DFT results

We ran a Pourbaix diagram (r²SCAN, with tabulated energies of ions and oxides) on Ag2Pd2Li [P6_3/mmc] (pH: 7) and found that its driving force to decompose in water at pH 7 and 0.4 V is 0.55 eV per atom, its share of its atoms other than O and H that dissolve or leave as gas at pH 7 and 0.4 V is 20 % and its volume of the solids with oxygen that it turns into at pH 7 and 0.4 V, over its own is 0.0.